DFT results

half-Heusler RuTiSb was studied in r²SCAN, where its theoretical density equals 7.82 g/cm3, its atomization energy per atom equals 5.04 eV/atom and its electronic density of states at the Fermi level N(EF) equals 1.00 per eV per atom.

Within r²SCAN, Cd₄GdLi₄ [I4/mmm] is found to have a largest site-resolved magnetic moment of 7.43 μB, a net magnetization of 0.00 T, a spin polarization ratio at the Fermi energy (absolute value) of 0.0 % and an energy of the lowest non-ferromagnetic order relative to the ferromagnetic state of -6 meV per magnetic atom.

LuMgPtTl [F-43m] was studied in r2SCAN+rVV10, where its ΔEf equals -0.51 eV/atom.

ZrHfBa₂Te₆ [Pmc2₁] was studied in HSE, where its computed lowest direct bandgap equals 0.36 eV.

Fe₂SrBaO₄ [I-42m] was studied in r2SCAN+U+rVV10, where its net spin moment equals 0.00 μ_B/atom.

Hf3Ni2Os3B2 [Pbam] was studied in r²SCAN, where its theoretical density equals 15.27 g/cm3, its energy relative to competing phases equals 64 meV per atom, its atomization energy per atom equals 7.11 eV/atom and its electronic density of states at the Fermi level N(EF) equals 0.34 per eV per atom.

SnCdK₂Te₄ [I-42m] was studied in r2SCAN+rVV10, where its V/N equals 33.9 A^3/atom.

Within r2SCAN+rVV10, HgAgKS₂ [I-4m2] is found to have a net spin moment of 0.00 μ_B/atom.

WNb [Pm-3m] was studied in r²SCAN, where its theoretical density equals 13.66 g/cm3, its energy relative to competing phases equals 24 meV per atom and its electronic density of states at the Fermi level N(EF) equals 0.58 per eV per atom.

Within GGA-PBEsol, ScIn₂N₃ [P-3m1] (remark: doubtful) is found to have an average ε∞ of 9.598 and a zero-frequency electronic refractive index (directional average) of 3.098.

Within GGA-PBEsol, A15 IrTi₃ is found to have a lowest optical phonon frequency at Γ (imaginary shown as negative) of 114.0 cm^-1.

Within LDA, of the electrons alone, at long wavelengths, ZrSc₂O₅ [P-1] is found to have a birefringence magnitude of 0.036.

AlW₄ [R-3m] was studied in GGA-PBE, where its theoretical density equals 15.94 g/cm3, its atomization energy per atom equals 7.40 eV/atom and its electronic density of states at the Fermi level N(EF) equals 0.50 per eV per atom.

Within CHGNet 0.3.0 (machine-learned potential), α-hafnium (4 GPa) is found to have a lowest optical phonon frequency at Γ (imaginary shown as negative) of 36.21 cm^-1.

trigonal magnesium antimonide (3 GPa) was studied in PET-MAD-S 1.6 (machine-learned potential), where its V/N equals 24.6 A^3/atom. In the lab, Mg3Sb2 (P-3m1) at ambient pressure shows a volume of 26.18 Å³/atom (diffraction).

Within r²SCAN, MoSeI [F-43m] is found to have a V/N of 24.9 A^3/atom.

Within r2SCAN+U, Fe₂LaAsF₄ [C2/m] is found to have a ΔEf of -2.53 eV/atom.

Within GGA-PBE, Lu₃O₄I [Cmcm] is found to have a theoretical density of 9.36 g/cm3 and an atomization energy per atom of 6.33 eV/atom.

Within HSE, Pb3S2I2 [R-3m] is found to have a computed lowest direct bandgap of 1.57 eV.

Mn₂ZnF₆ [Immm] was studied in r2SCAN+rVV10, where its theoretical density equals 4.88 g/cm3 and its atomization energy per atom equals 4.30 eV/atom.

HfSiC₂ [P3m1] (+3% strain along the [1-100] axis, no transverse cell relaxation) was studied in GGA-PBEsol (remark: doubtful), where its hole conductivity effective mass (directional harmonic mean) equals 1.776 m_0.

Zr₂N₂ICl [Pmm2] was studied in HSE06 with spin-orbit coupling, where its computed Eg equals 2.17 eV.

Within VASP (HSE06 single points, Freysoldt), 3-fold VO beside the dopant in Ti-doped polar HfO₂ with Δμ(O) = −4 eV (remark: Fermi level 2 eV below the conduction edge) is found to have a formation energy of 2.09 eV.

calcite-type scandium borate was studied in r²SCAN, where its net spin moment equals 0.00 μ_B/atom.